Calculated properties

When HfCrGe (I4/mmm) (no spin) is calculated with r²SCAN, the heat of formation is -0.38 eV per atom.

When Al2 N3 Sc1 (P3m1, No. 156) (+2% uniaxial strain along [0001]) is calculated with PBEsol, the lattice parameter a is 3.180 Å, the lattice parameter c is 8.106 Å, the density is 3.297 g/cc, the average nearest-neighbor distance ⟨dNN⟩ is 1.941 Å, the min. N–1NN distance is 1.916 Å and the longest center-to-vertex distance in the N coordination polyhedron is 2.157 Å.

When Fe1 S2 Tl1 (Ima2, No. 46) is calculated with r²SCAN, the net magnetization is 0.00 Bohr magnetons per atom.

When Ru2Be2Si (I4/mmm) is calculated with r²SCAN, the G is 70 GPa and the Young's modulus (Y) is 190 GPa.

When Br1 Lu1 O1 (P4/nmm, No. 129) is calculated with vdW-DF3-opt2, the heat of formation is -2.97 eV per atom.

In the lab, Ir1 Si3 (P63/mmc) shows a density of 8.45 g/cm³ (hexagonal, AsNa3 type). We ran r²SCAN on Ir1 Si3 (P6_3/mmc, No. 194) and found that its density is 7.66 g/cc, its energy relative to competing phases is 657 meV per atom, its cohesive energy is 5.07 eV per atom and its DOS at EF is 0.46 per eV per atom.

In the lab, unstrained Ni3Sn2S2 (R-3m) shows a = 5.461, c = 13.188 Å. In the lab, unstrained Ni3Sn2S2 (rhombohedral, R-3m) shows a density of 6.97 g/cm³ (calculated from X-ray cell). When shandite-type Ni3Sn2S2 (R-3m, No. 166) (+0.75% biaxial strain in the (0001) plane) is calculated with PBEsol, the lattice parameter a is 5.465 Å, the lattice parameter c is 12.96 Å, the density is 7.096 g/cc, the average nearest-neighbor distance ⟨dNN⟩ is 2.316 Å, the min. S–1NN distance is 2.161 Å and the longest center-to-vertex distance in the S coordination polyhedron is 2.161 Å.

We ran r²SCAN on Be2 Ge2 Na1 Sr1 (P6_3/mmc, No. 194) and found that its cell volume per atom is 20.8 Å^3/atom.

When Sn3IrI3 (I4132) is calculated with r²SCAN, the cell volume per atom is 31.4 Å^3/atom.

When NiHf2Te4 (Cm) is calculated with r2SCAN+rVV10, the cell volume per atom is 28.4 Å^3/atom.

We ran PBEsol on Ba1 P2 Pd2 (P4/mmm, No. 123) and found that its heat of formation is -0.86 eV per atom.

When ordered In0.5Al0.5F2 (F-43m, No. 216) is calculated with PBE, the density is 1.43 g/cc, the energy relative to competing phases is 68 meV per atom and the cohesive energy is 4.57 eV per atom.

As measured, unstrained ZnO (P63mc) has a thermal conductivity of 55 W/(m K) (along c, 295 K, time-domain thermoreflectance). As measured, unstrained ZnO (wurtzite, P63mc) has a thermal conductivity of 60 W/(m K) (300 K) and a thermal conductivity of 60 W/(m K) (in the basal plane). We ran PET-OMat-S (machine-learned potential) on zinc-blende ZnO (+1.5% biaxial strain in the (001) plane) and found that its directionally averaged lattice thermal conductivity κL at 300 K is 50.32 W m-1 K-1, its basal-plane (⊥ c) lattice thermal conductivity at T = 300 K is 49.73 W m-1 K-1, its lattice thermal conductivity in the c direction at 300 K is 51.48 W m-1 K-1 and its orientation-averaged phonon thermal conductivity at 300 K for isotopically pure material is 54.87 W m-1 K-1.

We ran a symmetry test for piezoelectricity on F1 Mg2 N1 (Pmma, No. 51) and found that its highest shear piezoelectric constant d of any crystal cut is 0.0 pC/N.

We ran r²SCAN on B2 LiAu and found that its density is 11.44 g/cc, its cohesive energy is 3.03 eV per atom and its DOS at EF is 0.22 per eV per atom.

Experiment gives MgO (Fm-3m) at ambient pressure a volume of 9.35 Å³/atom (300 K, diffraction). We ran rigid-ion Morse (force field) on MgO (Fm-3m) (at 9 GPa) and found that its cell volume per atom is 9.1 Å^3/atom.

When As2 Cd1 (I4_122, No. 98) (at 0.5 GPa) is calculated with PBEsol, the cell volume per atom is 24.4 Å^3/atom.

We ran CHGNet 0.3.0 (machine-learned potential) on ordered Mg0.5Zn0.5O (P-6m2, No. 187) (-2% biaxial strain in the (0001) plane) and found that its cell volume per atom is 11.4 Å^3/atom.

When Cr2 Na1 O8 Y1 (I-4m2, No. 119) is calculated with r²SCAN, the net magnetization is 0.00 Bohr magnetons per atom.

In experiments on LiCl (Fm-3m), the volume is 17.00 Å³/atom (diffraction). We ran r²SCAN on rock-salt LiCl (Fm-3m) and found that its cell volume per atom is 16.7 Å^3/atom.

We ran MACE-MPA-0 (machine-learned potential) on Ba1 O3 Si1 (Amm2, No. 38) (-1% biaxial strain in the (001) plane) and found that its cell volume per atom is 13.8 Å^3/atom.

When Ag1 Cd1 (Pm-3m, No. 221) (-2.4% uniaxial strain along [111]) is calculated with PBEsol, the basal-plane resistivity scaling figure of merit (ρ0λ) is 8.908 10⁻¹⁶ Ω m², the ρ0 × λ (∥ c) is 8.697 10⁻¹⁶ Ω m² and the uniaxial tensile stress (negative in compression) is -3.952 GPa.

We ran Boltzmann equation in PET-MAD, on a structure that the potential relaxed and DFT didn't on Na2SrHgSb2 (Pmc21) (temperature: 300) and found that its mean LTC at 300 K (phonon Boltzmann equation, machine-learned force field) is 0.39 W m-1 K-1, its lattice thermal conductivity along the most conductive direction at 300 K from the Boltzmann transport equation with a machine-learned potential is 0.47 W m-1 K-1, its smallest eigenvalue of κ_lat (ML potential, phonon BTE, T = 300 K) is 0.32 W m-1 K-1, its lattice thermal conductivity anisotropy ratio κ_max/κ_min at 300 K (BTE, machine-learned potential) is 1.49, its orientation-averaged phonon thermal conductivity at 300 K excluding phonon-isotope scattering (BTE with MLIP force constants) is 0.39 W m-1 K-1 and its MLIP-BTE average phonon linewidth normalized by frequency at 300 K is 7.1 %.

When rock-salt RbCl (Fm-3m, No. 225) is calculated with PW91, the directionally averaged hole effective mass (harmonic mean) is 1.708 m0.